We ran DFT (r2SCAN) on Al4Zn5 [I4/mmm] and found that its E_f is 0.0 eV per atom. When CsCl-type RuV is calculated with revTPSS, the mean atomic volume is 13 A^3/atom. In experiments on it, the volume is 13.50 Å³/atom (diffraction). We ran DFT (r2SCAN) on BO2TeY [Cmc21] and found that its nearest-neighbour B–O distance is 1.32 Å, its nearest-neighbour Y–O distance is 2.29 Å and its nearest-neighbour Y–Te distance is 3.05 Å. When MgRh4Zn2Sn [P4/mmm] is calculated with DFT (r2SCAN), the E_f is -0.6 eV per atom. We ran DFT (r2SCAN) on Sr2IrNbO6 [P21/m] and found that its C11 is 253 GPa, its C12 is 112 GPa, its C13 is 207 GPa, its C22 is 306 GPa, its C23 is 97.2 GPa and its C33 is 299 GPa. We ran r2SCAN+rVV10 on Bi2SeSi2 [R-3m] and found that its mean atomic volume is 26 A^3/atom. We ran DFT (r2SCAN) on TaNi2Pt6 [C2/m] and found that its K is 254 GPa. When a neutral Pb vacancy (site 1 of 2) in Pb2TiSnO6 [R3] (30-atom cell, from the pure elements) is calculated with hybrid DFT (HSE06) (remark: doubtful: it relaxed to a cell whose proportions differ from the given one's by over 8%), the ΔEf is 4.6 eV. We ran r2SCAN with HSE06 band edges on arsenic-site nitrogen (N_As) in As4Cd2Si [Pnma] (8d site (0.04, -0.01, 0.67), growth conditions most favorable to the defect) and found that its formation energy (EF = Eg/2) is 2.88 eV. When Ba3Y [P-6m2] is calculated with hybrid DFT (HSE06), the min. optical phonon freq. at Γ (imag. as negative) is 20.38 cm^-1. We ran hybrid DFT (HSE06) on Sc5Sb4Te [I4/m] and found that its calculated band gap is 0.0 eV. We ran r2SCAN + SOC on hole carriers in ordered CuIn0.5Ga0.5O2 [P-3m1] (remark: The undoped crystal's own electrons and holes change the coefficient by 10 μV/K or more up to 10¹⁸ per cm³ at 600 K and up to 10¹⁹ at 900 K, and the second set's often at heavier doping and lower temperature too. Those values, of which some even have their sign reversed, hang on the gap, and on giving electrons and holes the same relaxation time. r2SCAN usually makes a gap too narrow. HSE06 gives these bands a gap of 1.86 eV) and found that its peak relaxation-time-normalized power factor at 300 K is 52 ×10¹⁰ W/(m K² s), its peak relaxation-time-normalized power factor at 600 K is 78 ×10¹⁰ W/(m K² s) and its peak relaxation-time-normalized power factor at 900 K is 90 ×10¹⁰ W/(m K² s).